Mg5Ag intermetallic in R32, #155 / DFT-r2SCAN / energy above hull 37 meV/atom / cohesive energy 1.96 eV/atom / states at Fermi level 0.26 per eV per atom / unenhanced Sommerfeld coefficient 3.72 mJ/(mol K²) / density 3.07 g/cm³
AlCr4S8 (aluminum chromium sulfide) in F-43m, #216 / DFT-r2SCAN / energy above hull 21 meV/atom / cohesive energy 4.20 eV/atom / states at Fermi level 0.70 per eV per atom / unenhanced Sommerfeld coefficient 21.3 mJ/(mol K²) / density 3.39 g/cm³
Ba3Zr2TiO9 in P-3m1 / DFT-r2SCAN / vibrational entropy (50 K) 26 J/(mol K) / vibrational entropy (100 K) 98 J/(mol K) / vibrational entropy (200 K) 243 J/(mol K) / vibrational entropy (298 K) 357 J/(mol K) / vibrational entropy (600 K) 592 J/(mol K) / vibrational entropy (1000 K) 777 J/(mol K)
ZrTiNb2N4 in Pmm2 / PBEsol+DMFT / electronic heat capacity coefficient γ 6.776 mJ/(mol K²)
AmPt6B2 (americium platinum boride) in P6/mmm, #191 / DFT-r2SCAN / energy above hull 0.0 meV/atom / cohesive energy 6.05 eV/atom / states at Fermi level 0.57 per eV per atom / unenhanced Sommerfeld coefficient 12.06 mJ/(mol K²) / density 15.92 g/cm³ / formation energy with spin-orbit coupling -0.621 eV/atom
Y2Ni3PdSi4 (yttrium nickel palladium silicide) in P-4m2, #115 / DFT-r2SCAN / energy above hull 11 meV/atom / cohesive energy 5.38 eV/atom / states at Fermi level 0.46 per eV per atom / unenhanced Sommerfeld coefficient 10.9 mJ/(mol K²) / density 6.26 g/cm³
Bi2SiO5 in Cmc21, #36 / a learned potential, harmonic, on a structure that the potential relaxed and DFT didn't / ratio of the lowest phonon gap's upper edge to its lower (1 if there is no gap) by a learned potential 1.26 / zero-point energy by a learned potential 69.3 meV per atom / vibrational entropy at 298 K by a learned potential 182.4 J/(mol K)
V3Co3GaGe2 (vanadium cobalt gallium germanide) in P-62m, #189, double counting: fixed, bands: pbesol, kelvin: 600 / PBEsol+DMFT at 600 K with a fixed double counting / magnetic ions' share of the states at the poorer edge of the gap by DMFT, taken as 0 if there is no gap or a wide band sets it 0.00 % / electronic heat capacity coefficient by DMFT 78.3 mJ/(mol K²)
NiCu intermetallic in P63/mmc, #194, (10-10) surface plane, 6.4 Å film / PBEsol+DMFT / electronic heat capacity coefficient γ 18.250 mJ/(mol K²)
Sc4Rh7Ge6 (scandium rhodium germanide) in Im-3m, #229 / DFT-r2SCAN / isochoric heat capacity (50 K) 95 J/(mol K) / isochoric heat capacity (100 K) 253 J/(mol K) / isochoric heat capacity (200 K) 367 J/(mol K) / isochoric heat capacity (298 K) 396 J/(mol K) / isochoric heat capacity (600 K) 416 J/(mol K) / isochoric heat capacity (1000 K) 422 J/(mol K)
HfMn4Ni15 intermetallic in P4/mmm, #123 / DFT-r2SCAN / energy above hull 19 meV/atom / cohesive energy 4.70 eV/atom / states at Fermi level 0.41 per eV per atom / unenhanced Sommerfeld coefficient 19.4 mJ/(mol K²) / density 9.25 g/cm³ / formation energy with spin-orbit coupling -0.244 eV/atom
Hf2VSnSe8 in P2/m, sheet, 1 layer / PBEsol+DMFT (remark: not the ground state) / electronic heat capacity coefficient γ 44.44 mJ/(mol K²)
dolomite-type BaSn(BO3)2 / DFT-r2SCAN / vibrational entropy (50 K) 17 J/(mol K) / vibrational entropy (100 K) 53 J/(mol K) / vibrational entropy (200 K) 123 J/(mol K) / vibrational entropy (298 K) 180 J/(mol K) / vibrational entropy (600 K) 312 J/(mol K) / vibrational entropy (1000 K) 427 J/(mol K)
Cu2NiGe (copper nickel germanide) in I4/mmm, #139 / DFT-r2SCAN / energy above hull 84 meV/atom / cohesive energy 4.13 eV/atom / states at Fermi level 0.34 per eV per atom / unenhanced Sommerfeld coefficient 3.24 mJ/(mol K²) / density 9.06 g/cm³
WRhPtNi intermetallic in I-4m2, #119 / PBEsol+DMFT / electronic heat capacity coefficient γ 6.160 mJ/(mol K²)
Ba2AgTe (barium silver telluride) in Cmcm, #63 / r2SCAN+rVV10 / energy above hull 66 meV/atom / cohesive energy 3.64 eV/atom / states at Fermi level 0.72 per eV per atom / unenhanced Sommerfeld coefficient 6.76 mJ/(mol K²) / density 5.27 g/cm³ / formation energy with spin-orbit coupling -1.109 eV/atom
AuSn4 with Ni substituted for 1 of the 4 Au atoms and Al for 5 of the 16 Sn atoms / DFT-r2SCAN (remark: it fails the test of stability) / volume change on forming from the elements 2.47 % / heat of formation -0.0859 eV/atom / energy above competing phases 0.16 eV/atom
Zn3(AsO4)2·4H2O in P-1 / DFT-r2SCAN / vibrational entropy (50 K) 30 J/(mol K) / vibrational entropy (100 K) 105 J/(mol K) / vibrational entropy (200 K) 260 J/(mol K) / vibrational entropy (298 K) 392 J/(mol K) / vibrational entropy (600 K) 692 J/(mol K) / vibrational entropy (1000 K) 952 J/(mol K)
CeScSi (cerium scandium silicide) in I4/mmm, #139 / DFT-r2SCAN / energy above hull 4 meV/atom / cohesive energy 4.88 eV/atom / states at Fermi level 1.01 per eV per atom / unenhanced Sommerfeld coefficient 7.17 mJ/(mol K²) / density 4.77 g/cm³
melt-quenched amorphous SiBaAlBOxNy (Si:Ba:Al:B = 84:6:5:5, O:N = 78:22) / r2SCAN+rVV10 (remark: a learned potential made the glass) / vibrational entropy at 300 K 1.66 k_B per atom / zero-point energy 104 meV/atom
VSe2 in C2/m / r2SCAN+rVV10 / energy above hull 16 meV/atom / cohesive energy 4.29 eV/atom / states at Fermi level 0.47 per eV per atom / unenhanced Sommerfeld coefficient 3.33 mJ/(mol K²) / density 5.50 g/cm³
TiCrP in P-62m / DFT-r2SCAN / specific heat at 300 K 0.505 J/(g K) / electrons part of heat capacity 0.9 J/(mol K)
Sr3Ga2 intermetallic in C2/c, #15 / DFT-r2SCAN / energy above hull 26 meV/atom / cohesive energy 2.60 eV/atom / states at Fermi level 0.65 per eV per atom / unenhanced Sommerfeld coefficient 7.60 mJ/(mol K²) / density 4.10 g/cm³
La2Pt3Cu intermetallic in Fmmm, #69 / DFT-r2SCAN / energy above hull 60 meV/atom / cohesive energy 5.77 eV/atom / states at Fermi level 0.61 per eV per atom / unenhanced Sommerfeld coefficient 8.70 mJ/(mol K²) / density 11.55 g/cm³ / formation energy with spin-orbit coupling -0.935 eV/atom
Mg2ZrMoN4 (magnesium zirconium molybdenum nitride) in P2/m, #10 / PBEsol+DMFT / electronic heat capacity coefficient γ 9.696 mJ/(mol K²)
SrMoO4 (strontium molybdenum oxide) in Cmcm, #63 / DFT-r2SCAN / lowest optical phonon at the zone centre (negative if imaginary) 33.97 cm⁻¹ / mean linear thermal expansion coefficient at 300 K 12.58 10⁻⁶/K / mean Grüneisen parameter at 300 K 0.960 / heat capacity at constant pressure at 300 K 116.22 J/(mol K) / entropy at 298.15 K 145.08 J/(mol K); vs experimental value: SrMoO4 (I41/a): linear thermal expansion coefficient = 11.5 10⁻⁶/K (powder, 298 to 1273 K, high-temperature X-ray diffraction), Grüneisen parameter = 0.995 (298 K, Hill average from single-crystal elastic constants, ultrasonic pulse), heat capacity = 117.1 J/(mol K) (298 K), standard entropy = 136.6 J/(mol K) (298.15 K, low-temperature calorimetry)
RuB (ruthenium boride) in P63/mmc, #194 / PBEsol+DMFT / electronic heat capacity coefficient γ 1.330 mJ/(mol K²)
melt-quenched amorphous In0.88Si0.12O1.56 / r2SCAN+rVV10 (remark: a learned potential made the glass) / vibrational entropy at 300 K 2.60 k_B per atom / zero-point energy 65.8 meV/atom
VPt2Al intermetallic in Fm-3m, #225, on the lattice of VNi2Al / PBEsol+DMFT / electronic heat capacity coefficient γ 20.984 mJ/(mol K²)
V4MnRu in P4/mmm / DFT-r2SCAN / energy above hull 27 meV/atom / cohesive energy 4.98 eV/atom / states at Fermi level 0.45 per eV per atom / unenhanced Sommerfeld coefficient 6.36 mJ/(mol K²) / density 7.61 g/cm³
Sr6Pt2In in Immm / DFT-r2SCAN / energy above hull 51 meV/atom / cohesive energy 3.31 eV/atom / states at Fermi level 0.59 per eV per atom / unenhanced Sommerfeld coefficient 12.51 mJ/(mol K²) / density 5.49 g/cm³ / formation energy with spin-orbit coupling -0.561 eV/atom
Zr2Ta4In3C3 (zirconium tantalum indium carbide) in C2/c, #15 / DFT-r2SCAN / energy above hull 21 meV/atom / cohesive energy 6.72 eV/atom / states at Fermi level 0.29 per eV per atom / unenhanced Sommerfeld coefficient 8.3 mJ/(mol K²) / density 10.93 g/cm³ / formation energy with spin-orbit coupling -0.624 eV/atom